- MgCd2ZnSe4 [I-4, #82]: r2SCAN+rVV10 effective mass of holes in the a–b plane 0.86 m_0, hole effective mass along the c axis 0.87 m_0
- alpha-ZrNI [Pmmn, #59]: r2SCAN + SOC intrinsic Seebeck coefficient at 900 K with DOS scattering -289 μV/K
- C12H12BN8O4PbRe [P-1, #2]: r2SCAN+rVV10 atomic volume 10.9 Å3/atom
- Nb4Mn3Fe [Pmmm]: r²SCAN d ln μ/d ln V of the magnetic moment μ 2.16, bulk modulus under hydrostatic loading 219 GPa
- MoCuZn [P4mm, #99]: GGA-PBEsol lowest optical-branch frequency at the BZ center (negative for an imaginary mode) 77.52 cm-1, phonon-induced electrical resistivity parallel to the basal plane at 300 K 11.73 μΩ cm, c-axis electron-phonon resistivity at 300 K 25.17 μΩ cm, total EPC strength λ 0.502, electronic mean free path at T = 300 K 7.862 nm
- Sc4MgC2Sb [P-6m2, #187], recoil-free γ-ray resonance absorption by antimony-121: r²SCAN Sb isomer shift relative to InSb -0.71 mm/s, Sb quadrupole coupling constant 15.26 mm/s, EFG tensor eigenvalue V_zz for Sb -34.8 ×10²¹ V/m², Sb-site field-gradient asymmetry parameter 0.00
- K2PdSe2 [Cmc21, #36]: GGA-PBEsol atomic volume 27.3 Å3/atom
- kesterite-type Cu2ZnGeS4, Cu_Zn center, at the allowed chemical potentials that minimize its formation energy: r2SCAN with HSE06 band edges (remark: further charges may be stable) formation energy with the Fermi level at midgap -0.06 eV
- Ta2V0.5Ni0.5O6 [P42/mnm], random alloy: r2SCAN+U mean abs. μ_spin in Ni spheres 1.72 μB, mean abs. μ_spin in V spheres 2.13 μB
- C24H16Cl2Cu2N2O2 [P-1]: r2SCAN+rVV10 m_h* (11° from a) 4.7 m_0, m_h* (7° from b) 9.6 m_0
- NiAl (110) deposited on V-terminated V3Si (111) (A15 type): r2SCAN+rVV10 ideal work of separation 3.37 J/m^2, interfacial work of adhesion (bounded above by 2γ of the metal) 3.37 J/m^2, Young–Dupré contact angle 47 °, interface spacing 1.81 Å
- InGa2AsSb2 [P3m1, #156], -4.5% (10-10) biaxial strain, out-of-plane dimension fixed: r²SCAN lowest optical-branch frequency at the BZ center (negative for an imaginary mode) 26.60 cm-1
- Ni5Zn2Si [I4/mmm, #139]: r²SCAN imaginary dielectric function ε_2 (interband only) at 3 eV 8.8, imaginary dielectric function ε_2 (interband only) at 5 eV 11
- BiCoS [P213, #198]: r2SCAN + SOC hole-band spin splitting 180 meV, conduction-band spin splitting 22 meV
- ZrTe1.481S0.519 [P-3m1], random alloy: r2SCAN+rVV10 enthalpy of formation -1.23 eV atom⁻¹
- Pd2AgHg (112) [I4/mmm, #139]: r²SCAN specific surface energy 1.10 J/m^2
- FeCo5Ga6 [Immm], (112) surface: r²SCAN specific surface energy 1.74 J/m^2
- PbZnP2O7 [P21/c, #14]: r²SCAN atomic volume 12.9 Å3/atom; vs measured: volume = 12.38 Å³/atom (diffraction)
- FeCu3Al4 [P4/mmm, #123]: r²SCAN rigidity modulus 72.9 GPa, modulus of elasticity in tension 185 GPa, Poisson ratio 0.27, density 5.84 g/cm^3, bulk modulus under hydrostatic loading 136 GPa, universal elastic anisotropy index 2.1
- Lu2Cu(SO4)2(TeO3)2 [P-1]: r²SCAN m_e* (DOS) 18 m_0, conduction band effective density of states N_c at 300 K 1.8e+21 cm⁻³, energy separation to the next conduction band of the same spin 2.03 eV, hole eff. mass 30 m_0, effective hole mass for density of states calculations 13 m_0, valence-band effective DOS at 300 K 1.1e+21 cm⁻³
- χ-phase Ti5Re24: r²SCAN (remark: metallic, and in good metals electrons carry most of the heat) K/G 3.32, longitudinal wave velocity 5.11 km/s, transverse acoustic velocity 2.37 km/s, average sound velocity 2.67 km/s, Debye temperature 321 K, minimum lattice thermal conductivity 0.89 W/m·K
- TiNbPd4Al2 [P-3m1, #164], superlattice with 2/2 periodicity: GGA-PBEsol enthalpy of formation -0.60 eV atom⁻¹
- B6AsP3Sb2 [P1, #1]: HSE06 computed bandgap energy 1.25 eV
- CrO2F2 [P21/c]: r2SCAN+rVV10 high-frequency edge of the phonon DOS 1113 cm-1, ω_LO,max at Γ 1113 cm-1, average phonon frequency ⟨ω⟩ 399 cm-1, equivalent Debye temperature for the first phonon frequency moment 765 K, largest gap in the vibrational density of states (VDOS) 335 cm-1, zero-point energy 74.2 meV/atom